3R-Ta2CS2 [R-3m] | r2SCAN+rVV10 | mass per unit volume 9.12 g cm⁻³ | cohesive energy 7.19 eV per atom | N(EF) 0.27 per eV per atom
CuAlO2 grown at 880 °C (anion share 1, Cu share 1) with Mg at a doping level of 10^16.6 cm⁻³ | HSE06 defect energies with PBEsol corrections | log10 concentration at the solubility limit (at./cm³) 19.18 | thermodynamic supersaturation -0.611 eV
antifluorite Li2S [Fm-3m], at 15 GPa | PET-OMAD-S (machine-learned potential) | B0 87 GPa; vs experiment: Li2S (Fm-3m) at ambient pressure: bulk modulus 52 GPa
monoclinic ZrGeSi4N8 [Pm] | vdW-DF-C09 | harmonic average of the effective mass of holes over crystal directions 1.378 mₑ
tetragonal ordered ZnS0.5Se0.5 [P-4m2] | PET-OMAD-S+D3(BJ) (machine-learned potential) | volume per atom 20.1 Å³ per atom
rhombohedral YAlH6 [R-3m] | DFT-HSE06 | theoretical Eg^dir 3.76 eV
Rh4SnB2 [I4/mcm] | DFT-r2SCAN | mass per unit volume 9.50 g cm⁻³ | decomposition energy (negative if stable) 99 meV atom⁻¹ | cohesive energy 5.69 eV per atom | N(EF) 0.39 per eV per atom
InAlP2 [P-4m2], on the lattice of GaAlP2 | HSE06@PBE | theoretical minimum direct band gap 2.449 eV; vs experiment: Al0.5In0.5P (alloy, F-43m): smallest direct gap 2.69 eV (film, 5 K)
cubic Co3PtH [Pm-3m] | DFT-r2SCAN | largest atomic magnetic moment 1.77 μB | magnetisation μ0M 1.30 T | spin polarization ratio at the Fermi energy (absolute value) 60 % | lowest energy among non-FM spin configurations, referenced to FM 103 meV per magnetic atom
cubic KTlCl2 [Fm-3m] | DFT-r2SCAN | volume per atom 27.7 Å³ per atom
trigonal AsPSe3 [P3] | r2SCAN+rVV10 | mass per unit volume 4.76 g cm⁻³ | decomposition energy (negative if stable) 72 meV atom⁻¹ | cohesive energy 2.97 eV per atom
MgHgS2 [P-4m2], -3% uniaxial strain along [001], other dimensions held | PBE0 | theoretical Eg 2.95 eV
HfTe3, freestanding sheet | DFT-PBE (remark: doubtful: the k-mesh, or the interpolation on it, may be too coarse) | work function Φ 5.04 eV
monoclinic W6C5 [C2/m], uniaxial strain ∥ [100]: +0.5% | DFT-PBE | theoretical Eg 0.00 eV
chalcopyrite LiGaSe2 | PET-OMAD-S (machine-learned potential) (remark: without LO-TO splitting) | ω_max(Γ) 352 cm^-1
orthorhombic WCoP [Pnma] | DFT-r2SCAN | formation energy -0.37 eV per atom